Simulation summary

Ca2AuAg (P4/mmm) / PET-OMAD-S (machine-learned potential) / lowest optical phonon at the zone centre (negative if imaginary): 33.49 cm⁻¹ / mean linear thermal expansion coefficient at 300 K: 20.72 10⁻⁶/K / mean Grüneisen parameter at 300 K: 1.744 / heat capacity at constant pressure at 300 K: 100.00 J/(mol K) / entropy at 298.15 K: 180.96 J/(mol K)
half-Heusler TaCoSn (F-43m) / PET-OMAD-S (machine-learned potential) / lowest optical phonon at the zone centre (negative if imaginary): 182.8 cm⁻¹ / mean linear thermal expansion coefficient at 300 K: 7.614 10⁻⁶/K / mean Grüneisen parameter at 300 K: 1.715 / heat capacity at constant pressure at 300 K: 70.59 J/(mol K) / entropy at 298.15 K: 94.14 J/(mol K)
Ir2Si (Fm-3m) / PET-OMAD-S (machine-learned potential) / lowest optical phonon at the zone centre (negative if imaginary): 150.7 cm⁻¹ / mean linear thermal expansion coefficient at 300 K: 8.006 10⁻⁶/K / mean Grüneisen parameter at 300 K: 2.502 / heat capacity at constant pressure at 300 K: 68.79 J/(mol K) / entropy at 298.15 K: 93.45 J/(mol K) [experiment: Ir2Si (Pnma): linear thermal expansion coefficient 9.37 10⁻⁶/K (powder, 298 to 1373 K, high-temperature X-ray diffraction)]
PtCu₂Ni (P4/mmm) / r2SCAN meta-GGA / lowest optical phonon at the zone centre (negative if imaginary): 135.4 cm⁻¹ / mean linear thermal expansion coefficient at 300 K: 11.48 10⁻⁶/K / mean Grüneisen parameter at 300 K: 2.139 / heat capacity at constant pressure at 300 K: 98.96 J/(mol K) / entropy at 298.15 K: 134.88 J/(mol K)
PtZrBa₂O₆ (Fm3̄m) / DFT (PBEsol) / lowest optical phonon at the zone centre (negative if imaginary): 114.1 cm⁻¹ / mean electronic relative permittivity: 6.033 / mean linear thermal expansion coefficient at 300 K: 6.988 10⁻⁶/K / mean Grüneisen parameter at 300 K: 1.505 / heat capacity at constant pressure at 300 K: 203.6 J/(mol K) / entropy at 298.15 K: 232.1 J/(mol K)
InAl4N5 (I-4) / PET-OMAD-S (machine-learned potential) / lowest optical phonon at the zone centre (negative if imaginary): 190.2 cm⁻¹ / mean linear thermal expansion coefficient at 300 K: 3.333 10⁻⁶/K / mean Grüneisen parameter at 300 K: 0.760 / heat capacity at constant pressure at 300 K: 163.7 J/(mol K) / entropy at 298.15 K: 129.3 J/(mol K)
Al₂GaP₃ (C222₁) / PET-OMAD-S (machine-learned potential) / lowest optical phonon at the zone centre (negative if imaginary): 93.56 cm⁻¹ / mean linear thermal expansion coefficient at 300 K: 3.392 10⁻⁶/K / mean Grüneisen parameter at 300 K: 0.481 / heat capacity at constant pressure at 300 K: 126.96 J/(mol K) / entropy at 298.15 K: 139.92 J/(mol K)
low cristobalite (SiO₂) / DFT (PBEsol) / lowest optical phonon at the zone centre (negative if imaginary): 45.13 cm⁻¹ / mean linear thermal expansion coefficient at 300 K: 28.29 10⁻⁶/K / thermal expansion coefficient across the c axis at 300 K: 22.06 10⁻⁶/K / mean Grüneisen parameter at 300 K: 0.628 / heat capacity at constant pressure at 300 K: 46.14 J/(mol K) / entropy at 298.15 K: 47.25 J/(mol K) [experiment: linear thermal expansion coefficient 12.5 10⁻⁶/K (α-cristobalite, 293 to 373 K), heat capacity 45 J/(mol K) (low cristobalite, 298 K), standard entropy 42.7 J/(mol K) (α-cristobalite, 298 K); SiO2 (α, P3121): Grüneisen parameter 0.7 (high-temperature limit, thermal expansion data)]
tetragonal WBaO₄, initial symmetry I41/a / r2SCAN meta-GGA / lowest optical phonon at the zone centre (negative if imaginary): 61.49 cm⁻¹ / mean linear thermal expansion coefficient at 300 K: 11.51 10⁻⁶/K / mean Grüneisen parameter at 300 K: 1.142 / heat capacity at constant pressure at 300 K: 117.42 J/(mol K) / entropy at 298.15 K: 153.84 J/(mol K) [experiment: linear thermal expansion coefficient 10.95 10⁻⁶/K (single crystal, in the basal plane, 303.15 to 1423.15 K, dilatometry), heat capacity 133.8 J/(mol K) (298 K), standard entropy 152 J/(mol K) (tetragonal)]
In₂Ti₆O (Fm3̄m) / r2SCAN meta-GGA / lowest optical phonon at the zone centre (negative if imaginary): 117.5 cm⁻¹ / mean linear thermal expansion coefficient at 300 K: 8.342 10⁻⁶/K / mean Grüneisen parameter at 300 K: 1.465 / heat capacity at constant pressure at 300 K: 204.66 J/(mol K) / entropy at 298.15 K: 240.57 J/(mol K)
NiRuMo₂ (P4/mmm) / r2SCAN meta-GGA / lowest optical phonon at the zone centre (negative if imaginary): 139.8 cm⁻¹ / mean linear thermal expansion coefficient at 300 K: 7.180 10⁻⁶/K / mean Grüneisen parameter at 300 K: 2.096 / heat capacity at constant pressure at 300 K: 96.48 J/(mol K) / entropy at 298.15 K: 121.08 J/(mol K)
YIn₂Sc₃N₆ (P2/m) / DFT (PBEsol) / lowest optical phonon at the zone centre (negative if imaginary): 116.9 cm⁻¹ / mean linear thermal expansion coefficient at 300 K: 9.848 10⁻⁶/K / mean Grüneisen parameter at 300 K: 2.050 / heat capacity at constant pressure at 300 K: 247.0 J/(mol K) / entropy at 298.15 K: 247.0 J/(mol K)
Sc₄P₃Se (Pm3̄m) / r2SCAN meta-GGA / lowest optical phonon at the zone centre (negative if imaginary): 121.4 cm⁻¹ / mean linear thermal expansion coefficient at 300 K: 10.09 10⁻⁶/K / mean Grüneisen parameter at 300 K: 1.568 / heat capacity at constant pressure at 300 K: 183.44 J/(mol K) / entropy at 298.15 K: 201.92 J/(mol K)
W3Ta (P4/mmm) / r2SCAN meta-GGA / lowest optical phonon at the zone centre (negative if imaginary): 149.7 cm⁻¹ / mean linear thermal expansion coefficient at 300 K: 4.485 10⁻⁶/K / mean Grüneisen parameter at 300 K: 1.611 / heat capacity at constant pressure at 300 K: 96.44 J/(mol K) / entropy at 298.15 K: 131.96 J/(mol K)
BaSr3Pd (Pm-3m) / r2SCAN meta-GGA / lowest optical phonon at the zone centre (negative if imaginary): 43.53 cm⁻¹ / mean linear thermal expansion coefficient at 300 K: 14.09 10⁻⁶/K / mean Grüneisen parameter at 300 K: 0.896 / heat capacity at constant pressure at 300 K: 127.35 J/(mol K) / entropy at 298.15 K: 266.35 J/(mol K)
B2CTe (I-42d) / PET-OMAD-S (machine-learned potential) / lowest optical phonon at the zone centre (negative if imaginary): 178.8 cm⁻¹ / mean linear thermal expansion coefficient at 300 K: 3.500 10⁻⁶/K / thermal expansion coefficient across the c axis at 300 K: 2.876 10⁻⁶/K / thermal expansion coefficient along the c axis at 300 K: 4.747 10⁻⁶/K / mean Grüneisen parameter at 300 K: 0.814 / heat capacity at constant pressure at 300 K: 62.92 J/(mol K)
wurtzite GaN / DFT (PBEsol) / lowest optical phonon at the zone centre (negative if imaginary): 137.9 cm⁻¹ / mean linear thermal expansion coefficient at 300 K: 3.852 10⁻⁶/K / thermal expansion coefficient across the c axis at 300 K: 3.926 10⁻⁶/K / thermal expansion coefficient along the c axis at 300 K: 3.703 10⁻⁶/K / mean Grüneisen parameter at 300 K: 0.839 / heat capacity at constant pressure at 300 K: 35.62 J/(mol K) [experiment: linear thermal expansion coefficient 5.59 10⁻⁶/K (hexagonal, used for in-plane mismatch), linear thermal expansion coefficient 5.59 10⁻⁶/K (hexagonal, in the basal plane), linear thermal expansion coefficient 3.17 10⁻⁶/K (along c, 300 K), heat capacity 35.4 J/(mol K) (single crystal, 298 K, DSC)]
NiTaSi₄ (R3̄m) / r2SCAN meta-GGA / lowest optical phonon at the zone centre (negative if imaginary): 115.6 cm⁻¹ / mean linear thermal expansion coefficient at 300 K: 9.840 10⁻⁶/K / thermal expansion coefficient across the c axis at 300 K: 11.53 10⁻⁶/K / thermal expansion coefficient along the c axis at 300 K: 6.459 10⁻⁶/K / mean Grüneisen parameter at 300 K: 1.954 / heat capacity at constant pressure at 300 K: 131.88 J/(mol K)
baddeleyite-type HfO₂, 4 GPa / DFT (PBEsol) / lowest optical phonon at the zone centre (negative if imaginary): 135.2 cm⁻¹ / mean linear thermal expansion coefficient at 300 K: 5.123 10⁻⁶/K / mean Grüneisen parameter at 300 K: 0.954 / heat capacity at constant pressure at 300 K: 55.98 J/(mol K) / entropy at 298.15 K: 53.67 J/(mol K) [experiment: HfO2 (P21/c) at ambient pressure: heat capacity 60.3 J/(mol K) (298.15 K, evaluated compilation); HfO2 (monoclinic, P21/c) at ambient pressure: linear thermal expansion coefficient 6.5 10⁻⁶/K (273 to 673 K), standard entropy 14.18 cal/(mol K) (298 K)]
Zr₄BN₃ (Pm3̄m) / DFT (PBEsol) / lowest optical phonon at the zone centre (negative if imaginary): 204.7 cm⁻¹ / mean linear thermal expansion coefficient at 300 K: 6.277 10⁻⁶/K / mean Grüneisen parameter at 300 K: 1.727 / heat capacity at constant pressure at 300 K: 157.52 J/(mol K) / entropy at 298.15 K: 143.44 J/(mol K)
AlCu₂Ta (P4/mmm) / PET-OMAD-S (machine-learned potential) / lowest optical phonon at the zone centre (negative if imaginary): 123.8 cm⁻¹ / mean linear thermal expansion coefficient at 300 K: 12.55 10⁻⁶/K / mean Grüneisen parameter at 300 K: 1.975 / heat capacity at constant pressure at 300 K: 95.36 J/(mol K) / entropy at 298.15 K: 131.68 J/(mol K)
PbCdP₂ (I4̄2d) / r2SCAN meta-GGA / lowest optical phonon at the zone centre (negative if imaginary): 50.18 cm⁻¹ / mean linear thermal expansion coefficient at 300 K: 5.463 10⁻⁶/K / mean Grüneisen parameter at 300 K: 0.651 / heat capacity at constant pressure at 300 K: 92.40 J/(mol K) / entropy at 298.15 K: 145.24 J/(mol K)
palladinite (PdO) / PET-OMAD-S (machine-learned potential) / lowest optical phonon at the zone centre (negative if imaginary): 157.0 cm⁻¹ / mean linear thermal expansion coefficient at 300 K: 5.756 10⁻⁶/K / thermal expansion coefficient across the c axis at 300 K: 5.237 10⁻⁶/K / thermal expansion coefficient along the c axis at 300 K: 6.794 10⁻⁶/K / mean Grüneisen parameter at 300 K: 1.028 / heat capacity at constant pressure at 300 K: 38.88 J/(mol K) [experiment: linear thermal expansion coefficient 6.7 10⁻⁶/K (tetragonal, along a, 293 to 1023 K), linear thermal expansion coefficient 7.7 10⁻⁶/K (tetragonal, along c, 293 to 1023 K), heat capacity 31.38 J/(mol K) (298.15 K)]
Ga3P2Sb (Imm2) / r2SCAN meta-GGA / lowest optical phonon at the zone centre (negative if imaginary): 71.78 cm⁻¹ / mean linear thermal expansion coefficient at 300 K: 5.810 10⁻⁶/K / mean Grüneisen parameter at 300 K: 0.785 / heat capacity at constant pressure at 300 K: 135.60 J/(mol K) / entropy at 298.15 K: 177.90 J/(mol K)